Computed values

| Formula | Symmetry | Case | lab value | Functional | Remark | Result |
|---|---|---|---|---|---|---|
| non-crystalline Ni-Pt-B-P (31 at.% Pt, 18 at.% B and 7 at.% P, balance Ni) | - | - | - | r²SCAN | a learned potential made the glass | states at Fermi level 0.57 per eV per atom; bare Sommerfeld coefficient 1.6 ×10⁻⁴ k_B/K per atom |
| tetragonal LaTiIr2Ga | I-4m2 | - | - | r²SCAN | - | energy above hull 29 meV/atom; cohesive energy 6.01 eV/atom; states at Fermi level 0.73 per eV per atom; unenhanced Sommerfeld coefficient 8.55 mJ/(mol K²); density 11.02 g/cm³; formation energy with spin-orbit coupling -0.858 eV/atom |
| trigonal Fe3Ni3C2 | P312 | (2,2) superlattice | - | PBEsol+DMFT | - | electronic heat capacity coefficient γ 67.248 mJ/(mol K²) |
| rhombohedral Ti2WRh9 | R3m | - | - | r²SCAN | - | energy above hull 7 meV/atom; cohesive energy 6.07 eV/atom; states at Fermi level 0.63 per eV per atom; unenhanced Sommerfeld coefficient 17.9 mJ/(mol K²); density 11.93 g/cm³; formation energy with spin-orbit coupling -0.543 eV/atom |
| orthorhombic Fe6SiB2 | Immm | - | - | r²SCAN | - | energy above hull 73 meV/atom; cohesive energy 5.19 eV/atom; states at Fermi level 0.62 per eV per atom; unenhanced Sommerfeld coefficient 13.05 mJ/(mol K²); density 7.11 g/cm³ |
| tetragonal Pt2CuAl | P4/mmm | - | - | r²SCAN | - | lowest optical phonon at the zone centre (negative if imaginary) 97.42 cm⁻¹; mean linear thermal expansion coefficient at 300 K 9.955 10⁻⁶/K; mean Grüneisen parameter at 300 K 2.308; heat capacity at constant pressure at 300 K 96.20 J/(mol K); entropy at 298.15 K 136.88 J/(mol K) |
| orthorhombic La4PdSn3 | Pmm2 | - | - | r²SCAN | - | energy above hull 91 meV/atom; cohesive energy 4.55 eV/atom; states at Fermi level 0.62 per eV per atom; unenhanced Sommerfeld coefficient 11.76 mJ/(mol K²); density 6.84 g/cm³; formation energy with spin-orbit coupling -0.857 eV/atom |
| orthorhombic SrRh2Ga5 | Immm | - | - | r²SCAN | - | energy above hull 36 meV/atom; cohesive energy 3.96 eV/atom; states at Fermi level 0.42 per eV per atom; unenhanced Sommerfeld coefficient 7.92 mJ/(mol K²); density 7.21 g/cm³ |
| tetragonal MgPd3 | I4/mmm | - | - | r²SCAN | - | energy above hull 9 meV/atom; cohesive energy 3.96 eV/atom; states at Fermi level 0.49 per eV per atom; unenhanced Sommerfeld coefficient 4.60 mJ/(mol K²); density 9.36 g/cm³ |
| rhombohedral Sb2(PO4)3 | R-3 | - | - | r²SCAN | - | vibrational entropy (50 K) 26 J/(mol K); vibrational entropy (100 K) 80 J/(mol K); vibrational entropy (200 K) 194 J/(mol K); vibrational entropy (298 K) 292 J/(mol K); vibrational entropy (600 K) 518 J/(mol K); vibrational entropy (1000 K) 716 J/(mol K) |
| BaLa2F8 | C2/m | - | - | r²SCAN | - | isochoric heat capacity (50 K) 62 J/(mol K); isochoric heat capacity (100 K) 141 J/(mol K); isochoric heat capacity (200 K) 220 J/(mol K); isochoric heat capacity (298 K) 248 J/(mol K); isochoric heat capacity (600 K) 267 J/(mol K); isochoric heat capacity (1000 K) 272 J/(mol K) |
| BaNi2P4 | Immm | - | - | r²SCAN | - | vibrational entropy (50 K) 15.4 J/(mol K); vibrational entropy (100 K) 53.2 J/(mol K); vibrational entropy (200 K) 128.1 J/(mol K); vibrational entropy (298 K) 186.2 J/(mol K); vibrational entropy (600 K) 299.6 J/(mol K); vibrational entropy (1000 K) 387.1 J/(mol K) |
| Ni2AgSb | Fm-3m | on the lattice of Ni2CuSb | - | PBEsol+DMFT | - | electronic heat capacity coefficient γ 4.776 mJ/(mol K²) |
| LaY2Ir | Pnma | - | - | r²SCAN | - | energy above hull 13 meV/atom; cohesive energy 5.40 eV/atom; states at Fermi level 0.81 per eV per atom; unenhanced Sommerfeld coefficient 7.68 mJ/(mol K²); density 7.35 g/cm³; formation energy with spin-orbit coupling -0.565 eV/atom |
| rhombohedral Ba2Mg15Al2 | R-3m | - | - | r²SCAN | - | energy above hull 27 meV/atom; cohesive energy 2.01 eV/atom; states at Fermi level 0.32 per eV per atom; unenhanced Sommerfeld coefficient 14.2 mJ/(mol K²); density 2.37 g/cm³ |
| HfTeH2 | R3m | - | - | r²SCAN | - | entropy at 298.15 K 79.84 J/(mol K) |
| orthorhombic Ca2Y5Fe2 | Cmce | - | - | r²SCAN | - | energy above hull 117 meV/atom; cohesive energy 3.68 eV/atom; states at Fermi level 0.91 per eV per atom; unenhanced Sommerfeld coefficient 19.35 mJ/(mol K²); density 3.81 g/cm³ |
| orthorhombic TaNi2Ir | Cmcm | - | - | r²SCAN | - | energy above hull 0.0 meV/atom; cohesive energy 6.59 eV/atom; states at Fermi level 0.28 per eV per atom; unenhanced Sommerfeld coefficient 2.64 mJ/(mol K²); density 15.65 g/cm³; formation energy with spin-orbit coupling -0.500 eV/atom |
| cubic Ti4CN3 | Pm-3m | - | - | r²SCAN | - | energy above hull 5 meV/atom; cohesive energy 6.82 eV/atom; states at Fermi level 0.36 per eV per atom; unenhanced Sommerfeld coefficient 6.80 mJ/(mol K²); density 5.30 g/cm³ |
| hexagonal Ti6PtSn2 | P-62m | - | - | PBEsol+DMFT | - | electronic heat capacity coefficient γ 23.760 mJ/(mol K²) |
| tetragonal ordered Hf0.5Ti0.5Pd3 | P4/mmm | - | - | PBEsol+DMFT | - | electronic heat capacity coefficient γ 3.308 mJ/(mol K²) |
| orthorhombic Hf3As2 | Pnma | - | - | r²SCAN | - | energy above hull 0.0 meV/atom; cohesive energy 5.99 eV/atom; states at Fermi level 0.40 per eV per atom; unenhanced Sommerfeld coefficient 4.75 mJ/(mol K²); density 11.75 g/cm³; formation energy with spin-orbit coupling -1.024 eV/atom |
| VS2 | R-3m | +1.6% biaxial strain in the (0001) plane, other dimensions held | - | PBEsol+DMFT | - | electronic heat capacity coefficient γ 10.146 mJ/(mol K²) |
| cristobalite-type boron phosphate (BPO4) | I-4 | at a pressure of 4 GPa | BPO4 (I-4) at ambient pressure: linear thermal expansion coefficient = 9.4 10⁻⁶/K (powder, 298 to 1173 K, high-temperature X-ray diffraction) | PBEsol | - | lowest optical phonon at the zone centre (negative if imaginary) 247.4 cm⁻¹; mean linear thermal expansion coefficient at 300 K 6.347 10⁻⁶/K; mean Grüneisen parameter at 300 K 0.572; heat capacity at constant pressure at 300 K 78.06 J/(mol K); entropy at 298.15 K 61.56 J/(mol K) |
| tetragonal CuGa2AsSe2 | I-4m2 | - | - | r²SCAN | - | vibrational entropy (50 K) 25.8 J/(mol K); vibrational entropy (100 K) 74.4 J/(mol K); vibrational entropy (200 K) 154.8 J/(mol K); vibrational entropy (298 K) 209.4 J/(mol K); vibrational entropy (600 K) 310.8 J/(mol K); vibrational entropy (1000 K) 386.4 J/(mol K) |
| La2Co2SnGeC | Cm | - | - | r²SCAN | - | energy above hull 51 meV/atom; cohesive energy 5.08 eV/atom; states at Fermi level 0.56 per eV per atom; unenhanced Sommerfeld coefficient 9.17 mJ/(mol K²); density 7.26 g/cm³; formation energy with spin-orbit coupling -0.497 eV/atom |
| cubic CsRuClO4 | F-43m | - | - | PET-MAD, harmonic, at constant volume, on a structure that the potential relaxed and DFT didn't | - | harmonic heat capacity at 298 K by a learned potential 141.4 J/(mol K) |
| orthorhombic SrPdBi3 | Pmn2_1 | - | - | r²SCAN+rVV10 | - | energy above hull 75 meV/atom; cohesive energy 3.29 eV/atom; states at Fermi level 0.46 per eV per atom; unenhanced Sommerfeld coefficient 5.40 mJ/(mol K²); density 9.21 g/cm³; formation energy with spin-orbit coupling -0.465 eV/atom |
| BeAs2 | P21/c | - | - | r²SCAN | - | vibrational entropy (50 K) 5.7 J/(mol K); vibrational entropy (100 K) 20.7 J/(mol K); vibrational entropy (200 K) 49.5 J/(mol K); vibrational entropy (298 K) 72.3 J/(mol K); vibrational entropy (600 K) 119.4 J/(mol K); vibrational entropy (1000 K) 156.3 J/(mol K) |
| tetragonal La2AsSe | P4/mmm | - | - | PBEsol | - | entropy at 298.15 K 155.68 J/(mol K) |
| Zr2BC | Cmcm | - | - | r²SCAN | - | energy above hull 66 meV/atom; cohesive energy 7.18 eV/atom; states at Fermi level 0.33 per eV per atom; unenhanced Sommerfeld coefficient 3.12 mJ/(mol K²); density 6.31 g/cm³ |
| monoclinic Tm2Fe2Si2C | C2/m | - | - | r²SCAN | - | energy above hull 0.0 meV/atom; states at Fermi level 0.34 per eV per atom; unenhanced Sommerfeld coefficient 5.60 mJ/(mol K²); density 8.19 g/cm³; net moment without 4f moments 0.00 μB per formula unit |